We ran r2SCAN on In substituting for Si (9-fold site) in ScRh3Si7 (space group R-3c) (1 in 28) and found that its lattice constant a is 7.572 Å, its lattice constant c is 19.68 Å, its mean distance from the doped site to its 9 nearest neighbours is 2.698 Å and its change in volume per atom is 1.471 %.
We ran PBE+D3 on α-CdSO4 (space group #31) and found that its lattice constant a is 6.576 Å, its lattice constant b is 4.755 Å and its lattice constant c is 4.794 Å. As measured, it has a = 6.558, b = 4.698, c = 4.719 Å (diffraction, on the paper's own axes).
We ran RPBE on Tl2Cd2(SO4)3 (space group P213) and found that its lattice constant a is 10.826 Å. In experiments on Tl2Cd2(SO4)3 (P213), a = 10.385 Å (langbeinite).
When Co2 Mn1 Ni1 (space group #123) is calculated with PBEsol, the lattice constant a is 3.459 Å, the lattice constant c is 3.447 Å, the density is 9.319 g/cm³, the mean distance to the nearest neighbour is 2.442 Å and the mean distance from Co to its 12 nearest neighbours is 2.443 Å.